Sc-Ag-Zn compound Sc8Ag2Zn [C2/m] / r2SCAN meta-GGA / Sc 3d electron count per atom (filled states): 1.9 / occupied Sc 3d band center relative to the Fermi level: -1.06 eV / Ag 4d electron count per atom (filled states): 9.7 / occupied Ag 4d band center relative to the Fermi level: -5.49 eV / Zn 3d electron count per atom (filled states): 9.9 / occupied Zn 3d band center relative to the Fermi level: -7.14 eV
lanthanum iridium iodide La4Ir2I3 [P-3m1] / r²SCAN+rVV10 / magnetic moment: 0.00 Bohr magnetons per atom
RbSmS2 [R-3m] / HSE06 hybrid DFT (remark: 4f levels left out) / calculated electronic band gap: 3.17 eV
MgAl2HfO6 [R3] / SevenNet-l3i5 (machine-learned potential) / C44: 90.42 GPa / Poisson's ratio (Voigt–Reuss–Hill average): 0.276 / v_L (polycrystal): 7.207 km/s / transverse wave speed c_T in a polycrystalline solid: 4.011 km/s / θ_D from elastic constants: 617.9 K
amorphous ZrO2, selenium-for-oxygen substitution, avg. over sites / HSE06 hybrid DFT (remark: this method failed its lab check; a learned potential made the glass; the carrier often lies away from the defect) / ε(0/−) − E_v: 4.47 eV / E_c − ε(0/−): 0.74 eV
Cr-Co-Rh-Ga compound CrCoRh4Ga2 [P4/mmm] / r2SCAN meta-GGA / magnetization: 0.56 T / spin polarization of the density of states at the Fermi level: 75 %
ordered Ga0.5Al0.5As (11-20) [P-3m1], 9.4-Å-thick slab / DFT (PBEsol) (remark: doubtful: the cell's symmetry or starting geometry may have kept it from a lower structure) / surface formation energy: 0.70 J/m2
Ag3BiF7 [Cm] / r2SCAN meta-GGA / atomic volume: 15.7 A^3/atom
BiScSe3 [Pnma], neutral Se vacancy / r2SCAN meta-GGA / change in net spin moment caused by a single vacancy: 0.00 μ_B
Y2FeIn3 [P63/mmc] / r2SCAN meta-GGA / maximum spin moment within an atomic sphere: 3.05 μ_B / energy difference E_non-AM − E_AM between the most stable non-altermagnetic and altermagnetic orders: -42 meV per magnetic atom
Mn(HF2)2 [Fddd] / HSE06 hybrid DFT / calculated min. direct gap: 6.65 eV
Ba2Cu2Te2S [C2/m] / r²SCAN and r²SCAN+rVV10 / static ε_r: 15.0
hafnium cobalt phosphide Hf4CoP [P4/mcc], (101) face, top layer 2 Hf, then CoP / r2SCAN meta-GGA / work function: 3.66 eV
nickel platinum silicide NiPt3Si4 [P2_1/m] / r2SCAN meta-GGA / E_form: -0.63 eV/atom
yttrium zinc telluride Y6ZnTe5 [C2/m] / r²SCAN+rVV10 / atomic volume: 28.6 A^3/atom
InW2N5 [Cccm] / r2SCAN meta-GGA / E_form: -0.23 eV/atom
CaCdAsH [P6_3mc], +0.5% axial strain in the [11-20] direction / DFT (PBEsol) (remark: doubtful) / static ε_r: 16.6
barium sulfide BaS2 [C2/c] / r²SCAN+rVV10 / E_hull: 6 meV per atom / cohesive energy per atom: 4.48 eV/atom / mass density: 3.82 g cm⁻³; vs observed: density 3.84 g/cm³ (YbS2 type, single crystal, X-ray density, X-ray diffraction)
half-Heusler HfNiSn / DFT (PBE) / E_form: -0.62 eV/atom
Ba6Rh2AsBr3 [C2/m] / HSE06 hybrid DFT / calculated electronic band gap: 1.23 eV
benitoite-type TlGe3TaO9 / r2SCAN meta-GGA / atomic volume: 15.7 A^3/atom; vs observed: volume 15.50 Å³/atom (diffraction)
yttrium manganese carbide Y2MnC2 [C2/m] / r2SCAN meta-GGA / shortest Mn–C distance: 1.91 Å / shortest Y–C distance: 2.40 Å
Ta-Pt-Cu compound TaPtCu [Pnma], (102) face / r2SCAN meta-GGA / surface formation energy: 1.98 J/m2
cesium protactinium sulfide Cs5PaS5 [C2] / r²SCAN+rVV10 / atomic volume: 38.4 A^3/atom